Simulation summary

## wurtzite AlN
PBE0 results
remark: without LO-TO splitting
top zone-centre optical mode: 746 1/cm
expt.: AlN (F-43m): highest zone-centre phonon = 646 cm⁻¹ (film, infrared spectroscopic ellipsometry)

## SnHg$_{2}$SiAs$_{4}$ [I-4, No. 82], electrons as charge carriers
r²SCAN + SOC results
remark: The undoped crystal's own electrons and holes change the coefficient by 10 μV/K or more up to 10¹⁸ per cm³ at 300 K, up to 10¹⁸ at 600 K and up to 10¹⁹ at 900 K, and the second set's often at heavier doping and lower temperature too. Those values hang on the gap, and on giving electrons and holes the same relaxation time. r2SCAN usually makes a gap too narrow
maximum power factor per unit relaxation time (PF/τ) at 300 K: 0.64 ×10¹⁰ W/(m K² s)
maximum power factor per unit relaxation time (PF/τ) at 600 K: 2.1 ×10¹⁰ W/(m K² s)
maximum power factor per unit relaxation time (PF/τ) at 900 K: 7.6 ×10¹⁰ W/(m K² s)

## ZnPdF4 [C2/c]
r2SCAN results
hull distance: 65 meV atom⁻¹
cohesive energy of the solid: 3.45 eV atom⁻¹
volumetric mass density: 5.55 g/cm³

## InCuNi$_{2}$ [I4/mmm, No. 139]
PET-OMat-S (machine-learned potential) results
lowest Γ-point phonon frequency excluding acoustic modes (imaginary reported as negative): 144.0 1/cm

## Cd$_{2}$Ni$_{3}$W [P4/mmm, No. 123]
r2SCAN results
lowest Γ-point phonon frequency excluding acoustic modes (imaginary reported as negative): 73.17 1/cm

## Al$_{3}$AsTe$_{3}$ [Cm, No. 8], holes
r²SCAN + SOC results
remark: The undoped crystal's own electrons and holes change the coefficient by 10 μV/K or more up to 10¹⁹ per cm³ at 900 K, and the second set's often at heavier doping and lower temperature too. Those values hang on the gap, and on giving electrons and holes the same relaxation time. r2SCAN usually makes a gap too narrow. HSE06 gives these bands a gap of 1.13 eV
maximum power factor per unit relaxation time (PF/τ) at 300 K: 13 ×10¹⁰ W/(m K² s)
maximum power factor per unit relaxation time (PF/τ) at 600 K: 24 ×10¹⁰ W/(m K² s)
maximum power factor per unit relaxation time (PF/τ) at 900 K: 31 ×10¹⁰ W/(m K² s)

## In$_{6}$YCa [P4/mmm, No. 123]
r2SCAN results
bare Drude plasma energy: 6.26 eV
minimum principal-axis bare plasma energy ħω_p,min: 6.16 eV
energy of the lowest plasmon mode: 11.92 eV
negative of the ratio of the real to the imaginary part of the permittivity at 633 nm: 1.1
fraction of incident sunlight absorbed by an opaque specimen: 23 %
visible transmittance T$_{vis}$ at a film thickness of 10 nm: 19 %

## ordered Hf$_{0.5}$Ti$_{0.5}$Au [P4mm, No. 99]
r2SCAN results
density of electronic states at ε$_{F}$: 0.51 per eV per atom

## SnLa$_{2}$SrN$_{4}$ [Cmcm, No. 63]
r2SCAN results
formation enthalpy: -0.94 eV atom⁻¹

## MgCu$_{2}$SiSeS$_{3}$ [Cm, No. 8]
r2SCAN results
maximum directional lattice thermal conductivity at 300 K from the Boltzmann transport equation with r2SCAN: 5.65 W/(m K)

## Ca2Ge7O16 [P-4b2]
r2SCAN results
remark: without LO-TO splitting
top zone-centre optical mode: 871 1/cm

## LuLiP$_{2}$S$_{6}$ [C2/c, No. 15]
r²SCAN+rVV10 results
electric field gradient V$_{zz}$ at Li: 0.006 ×10²¹ V/m²
Li quadrupolar asymmetry parameter η$_{Q}$: 0.70
Li quadrupolar coupling magnitude: 0.0059 MHz
highest pure quadrupole resonance frequency of lithium: 0.0032 MHz
electric field gradient V$_{zz}$ at Lu: 7.35 ×10²¹ V/m²
Lu quadrupolar asymmetry parameter η$_{Q}$: 0.60